Computed values

* cubic Li$_2$PtSb (F-43m, no. 216): r²SCAN-L heat of formation -0.69 eV per atom
* orthorhombic Pt$_3$Au (Cmmm, no. 65): HSE V/N 15.7 Å3/atom
* tetragonal Cs$_2$SeI$_4$ (I4/mmm, no. 139), +2.4% biaxial strain in the (001) plane, other dimensions held: r²SCAN average nearest-neighbor distance 3.174 angstrom, shortest Se–X distance (X in the first shell) 2.838 angstrom, d$_{max}$ from Se to its first coordination shell 2.838 angstrom
* monoclinic Ag$_2$CdSiTe$_3$S (Cm, no. 8): r²SCAN + SOC (remark: The undoped crystal's own electrons and holes change the coefficient by 10 μV/K or more up to 10¹⁹ per cm³ at 900 K, and the second set's often at heavier doping and lower temperature too. Those values hang on the gap, and on giving electrons and holes the same relaxation time. r2SCAN usually makes a gap too narrow. HSE06 gives these bands a gap of 1.13 eV) S (undoped, highest-σ direction, 600 K) -130 μV/K, S (undoped, highest-σ direction, 900 K) -80 μV/K, Seebeck coefficient α without doping (second most conductive axis, T = 600 K) -486 μV/K, Seebeck coefficient α without doping (second most conductive axis, T = 900 K) -357 μV/K, undoped Seebeck coefficient along the third-best conducting direction at 600 K -498 μV/K, undoped Seebeck coefficient along the third-best conducting direction at 900 K -360 μV/K
* tetragonal Cd$_2$SnGeAs$_4$ (I-4, no. 82), holes in the valence band: HSE06 + SOC peak thermoelectric power factor per relaxation time at 300 K 6.9 ×10¹⁰ W/(m K² s), peak thermoelectric power factor per relaxation time at 600 K 25 ×10¹⁰ W/(m K² s), peak thermoelectric power factor per relaxation time at 900 K 47 ×10¹⁰ W/(m K² s)
* tetragonal Y$_2$BiO$_2$ (I4/mmm, no. 139), at 7.5 GPa: PET-OMAD-S (machine-learned potential) V/N 18.0 Å3/atom
* antiperovskite Mg$_3$BiN, Bi$_{\mathrm{N}}$, in the growth that favours it most: r²SCAN with HSE06 band edges defect formation energy with E$_F$ halfway between the VBM and CBM 4.25 eV
* trigonal palladium dioxide (P-3m1, no. 164): PBEsol+DMFT theoretical band gap 1.48 eV
* LaMg2PtAu (I4mm): r²SCAN stiffness coefficient c$_{11}$ 102 GPa, stiffness coefficient c$_{12}$ 68.1 GPa, stiffness coefficient c$_{13}$ 65.4 GPa, stiffness coefficient c$_{33}$ 125 GPa, stiffness coefficient c$_{44}$ 22.2 GPa, stiffness coefficient c$_{66}$ 27.5 GPa
* C(0001) (graphite structure)–Pd(001) interface: r²SCAN+rVV10 interfacial distance 2.36 angstrom
* cubic nickel disilicide (Fm-3m, no. 225): optB88-vdW V/N 13.6 Å3/atom [experiment: volume 13.17 Å³/atom (diffraction)]
* C11H12N2O2 (P21): r²SCAN+rVV10 hole effective mass along a 1.6 m_0, effective mass of holes in the b direction 16 m_0, hole effective mass m$_h$* normal to the (001) plane 18 m_0
* trigonal KSrUCl$_6$ (P-31c, no. 163): r²SCAN+U μ$_{0M}$ 0.11 T
* cubic ScHfOs$_2$(111) (Fm-3m, no. 225): GGA-PBEsol surface energy per unit area 2.87 J/m²
* monoclinic Mg$_2$Ni$_3$Al$_9$ (C2/c, no. 15): r²SCAN incompressibility 108 GPa
* CaB2C2 (Pnnm): r²SCAN V/N 11.0 Å3/atom